KSrLaBr6 (P-31c); r2SCAN+rVV10; energy above hull 74 meV/atom; cohesive energy 3.99 eV/atom; density 3.56 g/cm³
galena (lead sulphide); r2SCAN+rVV10; mean Bader basin volume (Pb) 24.4 Å³; mean Bader basin volume (S) 28.1 Å³
monoclinic Sc2ON (C2/c); r²SCAN; daylight through a 10 nm film 87 %; width of hyperbolic range 0.00 eV; mean interband ε2 from 800 to 2500 nm 7.5
tetragonal HgGaC4N4S4 (I-4); MACE-MPA-0 (machine-learned potential) (remark: doubtful: it relaxed to a cell whose proportions differ from the given one's by over 8%); formation energy 0.0 eV/atom
CaY2O4 (Cmcm), O vacancy, site 4c at 0 0.47 0.25, in the growth that favours it most; r2SCAN with HSE06 band edges (remark: further charges may be stable); formation energy with Fermi level at valence band top (charge +2) -6.60 eV; formation energy with Fermi level at valence band top (charge +1) -3.59 eV; formation energy with Fermi level at valence band top (charge 0) 0.82 eV
monoclinic GeO2N (P2/m); r2SCAN+rVV10 shifted to the HSE06 gap; onset of direct absorption at 1 per μm 5.32 eV; calculated onset above band gap 0.11 eV; onset of direct absorption at 10 per μm 6.14 eV; direct absorption at 589 nm 0.00 per μm; efficiency of an ideal solar cell 0.5 μm thick by direct absorption 0.0 %
Zn0.375Mg0.625GeO3 (R-3), random-alloy phase; r²SCAN; mixing energy -1.0 meV/atom; interaction parameter -0.021 eV per shared site; density 5.45 g/cm³; volume above Vegard's law 0.0 %
CsLaZnTe3 (Cmcm), (010) surface; r2SCAN+rVV10; surface semilocal electron affinity 1.45 eV; surface semilocal ionisation energy 3.27 eV
triclinic Bi3SbO7 (P-1), O vacancy (V_O), crystallographic site 2i, (x, y, z) = (0.47, 0.38, 0.18); DD-RSH-CAM (remark: further charges may be stable); transition level above valence band (+2/0) 2.54 eV; transition level below conduction band (+2/0) 1.64 eV
monoclinic HfZr5In3N3 (Cm); PET-OMat-S (machine-learned potential); lowest optical phonon at the zone centre (negative if imaginary) 79.47 cm⁻¹
tetragonal AgIn2AsS2 (I-4m2); HSE06 + SOC; undoped Seebeck coefficient (a, 600 K) -431 μV/K; undoped Seebeck coefficient (a, 900 K) -284 μV/K; undoped Seebeck coefficient (c, 600 K) -482 μV/K; undoped Seebeck coefficient (c, 900 K) -332 μV/K
monoclinic Cs2HgGeS4 (C2); r2SCAN+rVV10 shifted to the HSE06 gap; refractive index at 589 nm (along b) 2.16; refractive index at 589 nm (at 15° from a) 2.24; refractive index at 589 nm (at 26° from c) 2.42
L21 Cu2MnIn; r²SCAN; vibrational free energy (50 K) 25 meV/atom; vibrational free energy (100 K) 20 meV/atom; vibrational free energy (200 K) -3 meV/atom; vibrational free energy (298 K) -37 meV/atom; vibrational free energy (600 K) -186 meV/atom; vibrational free energy (1000 K) -443 meV/atom
tetragonal IrCu7 (P4/mmm); GGA-PBEsol; formation energy 0.1 eV/atom
RuRhPd2 (R3m); r²SCAN; colour CIELAB (L*) 88; colour CIELAB (a*) 0.00; colour CIELAB (b*) 2; colour CIELAB (C*) 2
Ga2AlB2Sb5 (R3m); r²SCAN; lowest optical phonon at the zone centre (negative if imaginary) 38.57 cm⁻¹
monoclinic SrAg2GeF8 (P2/m); r²SCAN; bulk modulus 46 GPa
tetragonal Ni5SbAs (P4/mmm); r²SCAN; colour CIELAB (L*) 78; colour CIELAB (a*) -1; colour CIELAB (b*) 10; colour CIELAB (C*) 10
tetragonal ZrIr5Al4 (P4/mmm); r²SCAN (remark: metallic, and in good metals electrons carry most of the heat); bulk over shear modulus 1.93; longitudinal sound speed 5.50 km/s; transverse sound speed 3.04 km/s; mean sound speed 3.39 km/s; Debye temperature 417 K; minimum lattice thermal conductivity 1.1 W/(m K)
trigonal BaMg5As4 (P-3m1); r²SCAN; highest mode slope 4.7 cm-1/GPa; highest mode Gruneisen parameter 0.87; least Gruneisen parameter of modes from 50 cm-1 0.87; bulk modulus 54 GPa
Ca3Mn2O7 (Cmc21), at 300 K; r2SCAN+U; median free path (heat carriers) 40 nm; median speed (heat carriers) 4.4 km/s; median lifetime (heat carriers) 9.6 ps
Sr2NiO3Cl (P4/nmm), (100) surface, 7.6 Å film; HSE; surface electron affinity 4.7 eV
hexagonal dihafnium sulfide (Hf2S) (P6_3/mmc), 300 K; r²SCAN; median free path (heat carriers) 100 nm; median speed (heat carriers) 1.8 km/s; median lifetime (heat carriers) 50 ps
tetragonal Cs2KNiF6 (I4/mmm); r2SCAN+U (remark: without LO-TO splitting); highest zone-center phonon frequency 605 cm-1
triclinic C7H12N2O3 (P-1); r2SCAN + SOC; valence spin splitting 0.00 meV; valence spin splitting coefficient α 0.00 eV Å; conduction spin splitting 0.00 meV; conduction spin splitting coefficient α 0.00 eV Å
triclinic BiMnVO5 (P-1); HSE; calculated least direct gap 3.14 eV; calculated band gap with spin-orbit coupling 3.04 eV; vs expt.: band gap 1.8 eV (powder, diffuse reflectance)
tetragonal Ca2Ir3PdSi4 (P-4m2); r²SCAN; unscreened plasma energy of free electrons 4.00 eV; least unscreened plasma energy over polarisations 2.47 eV; lowest plasmon 18.51 eV; plasmonic quality −ε1/ε2 at 633 nm 0.80; sunlight absorbed by an opaque piece 35 %; daylight through a 10 nm film 36 %
orthorhombic Ti3Nb2Ge4 (Pnma); r²SCAN; plasma frequency 1.57 eV; rms Fermi velocity 2.31 ×10⁵ m/s; resistivity times mean free path 49.8 ×10⁻¹⁶ Ω m²; lowest plasma frequency 1.52 eV; highest plasma frequency 1.63 eV; resistivity times mean free path along best axis 45.6 ×10⁻¹⁶ Ω m²
monoclinic Ni2Rh2IrPt2 (C2/m); r²SCAN; log moment slope with log volume 4.02; hydrostatic bulk modulus 246 GPa
orthorhombic Pb2NpO5 (Immm); HSE; calculated least direct gap 3.12 eV
CuInTiTe3 (Cmcm); r2SCAN+rVV10; net magnetic moment 0.0 μB/atom
hexagonal Ca6Pd2Si (P-62m); r²SCAN; width of hyperbolic range 0.00 eV; mean interband ε2 from 800 to 2500 nm 20